We ran DFT (r2SCAN) on Ge substituting for As (site 4 of 4) in Ga2Al2PAs3 [Cm] (1 in 12) and found that its a is 11.23 Å, its cell length b is 7.956 Å, its lattice constant c is 9.751 Å, its ⟨d⟩ from the doped site to its 4 NNs is 2.438 Å and its ΔV_atom/V_atom is 0.280 %.
We ran DFT (r2SCAN) on W substituting for Hf (14-fold site) in Hf4O [C2/c] (1 in 24) and found that its a is 6.408 Å, its cell length b is 11.12 Å, its lattice constant c is 5.054 Å and its ΔV_atom/V_atom is -1.281 %.
We ran DFT (r2SCAN) on S substituting for O (6-fold site) in BaLaFeNbO6 [I-4] (1 in 24) and found that its a is 5.666 Å, its lattice constant c is 8.459 Å, its ⟨d⟩ from the doped site to its 2 NNs is 2.341 Å and its ΔV_atom/V_atom is 3.584 %.
When trigonal Ti6O [No. 163] is calculated with DFT (r2SCAN), the a is 5.109 Å, the lattice constant c is 9.462 Å, the mass per unit volume is 4.707 g cm⁻³, the average nearest-neighbour interatomic distance is 2.091 Å, the minimum first-shell distance around O is 2.091 Å and the longest O–X distance (X = first-shell neighbor) is 2.091 Å. When it is measured, a = 5.14, c = 9.48 Å (diffraction).
We ran revPBE+D3 on chalcopyrite AlAgTe2 and found that its a is 6.310 Å and its lattice constant c is 11.866 Å. Measurements on it find a = 6.309, c = 11.85 Å (chalcopyrite, 298 K).
We ran DFT (r2SCAN) on an Al-on-Ga substitution (AlGa) in tetragonal Ga2MoTi3 [No. 123] (1/8 substitution) and found that its a is 3.220 Å, its lattice constant c is 9.127 Å, its ⟨d⟩ from the doped site to its 14 NNs is 2.942 Å and its ΔV_atom/V_atom is 0.260 %.
When AlNbO4 [Pnc2] (+2.4% uniaxial strain along [100]) is calculated with hybrid DFT (HSE06), the a is 4.924 Å, the cell length b is 4.544 Å, the lattice constant c is 5.440 Å, the mass per unit volume is 5.017 g cm⁻³, the average nearest-neighbour interatomic distance is 1.899 Å and the minimum first-shell distance around Al is 1.867 Å.
When zinc-blende BeSe is calculated with r2SCAN+D3, the a is 5.133 Å. As measured, it has a = 5.139 Å (sphalerite, 298 K).
When a Sr-on-La substitution (SrLa) (next to 6 La, 2 Mg and 6 Zn) in orthorhombic ordered Mg0.25Zn0.75La [No. 47] (1/16 substitution) is calculated with DFT (r2SCAN), the a is 3.820 Å, the cell length b is 5.388 Å, the lattice constant c is 10.77 Å, the ⟨d⟩ from the doped site to its 14 NNs is 3.554 Å and the ΔV_atom/V_atom is 0.595 %.
When Ir substituting for Zn in wurtzite-stannite Cu2ZnGeS4 [Pmn21] (1 in 4) is calculated with hybrid DFT (HSE06), the a is 7.468 Å, the cell length b is 6.434 Å, the lattice constant c is 6.255 Å, the ⟨d⟩ from the doped site to its 4 NNs is 2.326 Å and the ΔV_atom/V_atom is -0.828 %.
We ran RPBE on B19 TiPd [Pmma] and found that its a is 4.630 Å, its cell length b is 2.825 Å and its lattice constant c is 4.938 Å. Measurements on TiPd (Pmma) find a = 4.55 Å (powder, X-ray diffraction, on the paper's own axes).
When cubic SnNiSc [No. 216] is calculated with DFT (r2SCAN), the a is 6.133 Å, the mass per unit volume is 6.403 g cm⁻³ and the average nearest-neighbour interatomic distance is 2.656 Å.
We ran DFT (r2SCAN) on tetragonal Fe2YGeP [No. 107] (uniaxial strain ∥ [110]: -2.4%) and found that its a is 3.861 Å, its lattice constant c is 9.740 Å, its mass per unit volume is 6.960 g cm⁻³, its average nearest-neighbour interatomic distance is 2.361 Å, its minimum first-shell distance around Y is 2.986 Å and its longest Y–X distance (X = first-shell neighbor) is 3.861 Å.
When monoclinic ordered SrLuCuSe1.5S1.5 [No. 8] (uniaxial strain ∥ [010]: +1.5%) is calculated with DFT (r2SCAN), the a is 13.20 Å, the cell length b is 4.021 Å, the lattice constant c is 10.23 Å, the mass per unit volume is 6.032 g cm⁻³, the average nearest-neighbour interatomic distance is 2.537 Å and the minimum first-shell distance around Lu is 2.680 Å.
When hexagonal PtCoFe [No. 194] (P = 6 GPa) is calculated with DFT-PBEsol, the a is 4.049 Å, the lattice constant c is 5.139 Å, the mass per unit volume is 14.10 g cm⁻³, the average nearest-neighbour interatomic distance is 2.415 Å, the minimum first-shell distance around Fe is 2.338 Å and the longest Fe–X distance (X = first-shell neighbor) is 2.667 Å.
We ran DFT (r2SCAN) on a Pb-on-In substitution (PbIn) in monoclinic InRbAs [No. 12] (1/12 substitution) and found that its a is 11.41 Å, its cell length b is 4.475 Å, its lattice constant c is 8.095 Å, its ⟨d⟩ from the doped site to its 4 NNs is 2.937 Å and its ΔV_atom/V_atom is 1.481 %.